Calculated properties

1. MnAs2 (Pnnm): r2SCAN meta-GGA C11 158 GPa, C12 41.2 GPa, C13 61.9 GPa, C22 180 GPa, C23 34.7 GPa, C33 77.1 GPa
2. Ir2OY6 (P21/c): r2SCAN meta-GGA (remark: metallic, and in good metals electrons carry most of the heat) B/G 2.67, longitudinal sound velocity 3.96 km/s, sound velocity vT (shear mode) 1.98 km/s, mean acoustic wave velocity 2.22 km/s, Debye characteristic temperature 230 K, amorphous limit of the lattice thermal conductivity 0.54 W/m·K
3. In3Pd2Sc3 (P-62m): r2SCAN meta-GGA density 7.08 g/cm^3, energy relative to competing phases 1 meV atom⁻¹, cohesive energy 4.20 eV/atom, density of states at the Fermi energy 0.56 per eV per atom
4. 2H delafossite AgAlO2: HSE06 hybrid DFT calculated energy gap 2.88 eV; vs measured: AgAlO2 (Pna21): band gap 2.83 eV
5. Br6Cs2PbZn (Fm-3m): HSE06 hybrid DFT calculated smallest direct gap 3.43 eV, calculated band gap in the presence of spin-orbit coupling 2.37 eV, calculated lowest direct energy gap with spin–orbit effects 3.18 eV
6. BeCd3Se4 (I-42m): r2SCAN meta-GGA lowest optical-branch frequency at the BZ center (negative for an imaginary mode) 50.14 1/cm, direction-averaged lattice contribution to the thermal conductivity at 300 K 5.258 W/m·K, phonon thermal conductivity κph in the plane normal to c at 300 K 5.465 W/m·K, lattice thermal conductivity parallel to c (300 K) 4.845 W/m·K, average lattice thermal conductivity of the isotopically pure crystal at 300 K 5.416 W/m·K
7. Ga2O4Sr (P21/c), Cl-for-O substitution, site 4e at 0.19 0.72 0.42, in the growth that favours it most: r2SCAN with HSE06 band edges (remark: further charges may be stable) energy of formation for net charge +1 with the electron chemical potential at the VBM -1.83 eV, energy of formation for net charge -1 with the electron chemical potential at the VBM 6.98 eV
8. CoErSi2 (Cmcm): r2SCAN meta-GGA unscreened plasma energy ħω_pl 4.8 eV, r.m.s. band velocity at the Fermi level 0.58 ×10⁶ m/s, electron–phonon coupling-weighted log-average phonon energy ħω_log 19 meV, α²F(ω)/ω-weighted RMS phonon energy 25 meV, product λ⟨ω²⟩ of electron-phonon coupling strength and mean-square phonon energy 300 meV², λ-weighted median phonon energy 17 meV
9. Ag3Ba2In4Sn (P-4m2): r2SCAN meta-GGA interband contribution to ε2 at 3 eV 11, interband contribution to ε2 at 5 eV 5.0
10. Se2Te (C2): r2SCAN+rVV10 pressure derivative of the band gap -210 meV/GPa, calculated slope of Eg versus the natural logarithm of volume 3.59 eV, calculated volume deformation potential of the minimum direct band gap 4.26 eV, inverse volume compressibility 17.1 GPa
11. CrFe2Rh (I4/mmm): r2SCAN meta-GGA net spin moment 0.70 Bohr magnetons per atom
12. IrSbTe (P213), missing Te atom: r2SCAN with HSE06 band edges (remark: further charges may be stable) zero-phonon line for electron capture in charge state +1 0.71 eV, dFC (electron capture, initial charge state +1) 0.13 eV, average phonon energy for electron capture in charge state +1 11 meV, lower limit of the Huang-Rhys parameter for electron capture at q = +1 12.1, classical energy barrier to non-radiative electron capture by the defect in charge state +1 0.67 eV, peak emission energy Eem for electron capture at charge +1 (if radiative) 0.59 eV
13. HgNa2S2 (Pbca): r2SCAN meta-GGA NN Hg–S separation 2.33 Å, NN Na–S separation 2.73 Å
14. t-BFe3 (I-4): r2SCAN meta-GGA Fe-projected ⟨ωph⟩ 225 1/cm, B-projected ⟨ωph⟩ 468 1/cm
15. Fe12Nd2P7 (P-6): r2SCAN meta-GGA interband contribution to ε2 at 0.5 eV 62, interband contribution to ε2 at 0.75 eV 47, interband contribution to ε2 at 1 eV 37, interband contribution to ε2 at 1.25 eV 31, interband contribution to ε2 at 1.5 eV 25, interband contribution to ε2 at 2 eV 19
16. Au2SbTe2 (P-3m1): r2SCAN+rVV10 Re(ε) at 633 nm -16, dielectric loss factor ε″ at 633 nm wavelength 26
17. C5Si3Ta2 (P3m1), -2.25% uniaxial strain along [0001], other dimensions held: r2SCAN meta-GGA lowest optical-branch frequency at the BZ center (negative for an imaginary mode) 65.06 1/cm
18. PtS (P42/m), W-for-Pt substitution (site 3 of 3), 1 in 16: rVV10 (remark: doubtful: the moment doesn't fit the electron count, so bands are partly filled on this k-mesh) total spin moment per cell 3.639 Bohr magnetons, maximum local spin moment 2.057 Bohr magnetons
19. Ca2ZrO4 (Pbam), Cl on O's site, site 4g at 0.23 0.04 0, in the growth that favours it most: r2SCAN with HSE06 band edges (remark: further charges may be stable) formation energy (EF = Eg/2) 0.16 eV
20. Sr2CrO4 (Pnma): r2SCAN+U effective density of states in the valence band at 300 K 1.9e+20 per cm³, energy offset ΔE to the next same-spin valence band 0.00 eV, energy distance to the opposite-spin VBM 2.14 eV
21. BFN2Sr2 (Pnma), at 300 K: r2SCAN meta-GGA median mean free path of heat carriers 17 nm, median phonon group velocity (heat-carrying modes) 2.4 km/s, median phonon scattering time for heat-carrying modes 7.0 ps
22. α-Mg2O7V2 (P21/c), at 600 K: r2SCAN meta-GGA lattice contribution to the thermal conductivity along a within one grain of size 100 nm 2.9 W/m·K, κL along b in a single 100 nm grain 3.1 W/m·K, intragrain lattice thermal conductivity along c for a grain size of 100 nm 2.7 W/m·K
23. CuSnY2 (Amm2): r2SCAN meta-GGA unscreened Drude plasma energy 2.51 eV, lowest bare plasma energy over all polarisations 1.84 eV, lowest plasmon energy ħω_pl 13.08 eV, localised surface plasmon Q factor (−ε1/ε2) for 633 nm light 0.15, opaque-surface solar absorptance α_sol 51 %, luminous transmittance of a 10 nm thick film 37 %
24. AgPt6Sn (P4/mmm): r2SCAN meta-GGA bare plasma frequency ωpl 5.13 eV, root mean square (RMS) electron velocity on the Fermi surface 3.90 ×10⁵ m/s, ρ0λ product 8.05 ×10⁻¹⁶ Ω m², smallest principal plasma frequency 5.12 eV, largest principal value of ωp 5.14 eV, best-axis ρλ 8.00 ×10⁻¹⁶ Ω m²
25. CsRbSc2Se4 (P-6m2): G0W0+BSE binding energy of the lowest zero-momentum exciton 0.448 eV, lowest bright exciton energy 3.013 eV, index of refraction n at a wavelength of 589 nm accounting for electron-hole attraction 2.673
26. AsCaRh6Sb3 (P-6m2): r2SCAN meta-GGA E_form -0.62 eV/atom
27. BeMgSe2Te4Zn4 (Cm): HSE06 hybrid DFT E_form -0.74 eV/atom
28. Al5Bi2PSb2 (R3m), +1.6% biaxial strain in the (0001) plane: PET-OMat-S (machine-learned potential) lowest optical-branch frequency at the BZ center (negative for an imaginary mode) 29.60 1/cm
29. CdMg2Zr (P4/mmm): HSE06 hybrid DFT second-order elastic constant C13 45.61 GPa, second-order elastic constant C33 95.18 GPa, second-order elastic constant C44 54.44 GPa, Hill-averaged Poisson ratio 0.321
30. AlCu2GaS2Se2 (C2), (11-1) surface, outermost layer S, subsurface Al, from the bulk band edges: HSE06 hybrid DFT surface ionisation energy 6.30 eV
31. BaF8HgPb2 (Pmmm): r2SCAN meta-GGA Hg 5d electron count per atom (filled states) 9.9, VBM-referenced center of mass of the occupied Hg 5d partial DOS -4.17 eV, F 2p electron count per atom (filled states) 5.7, VBM-referenced center of mass of the occupied F 2p partial DOS -2.51 eV
32. GeO6SrTe (P312), O self-interstitial, in the growth that favours it most: r2SCAN with HSE06 band edges energy of formation for net charge 0 with the electron chemical potential at the VBM 2.95 eV, energy of formation for net charge -1 with the electron chemical potential at the VBM 7.11 eV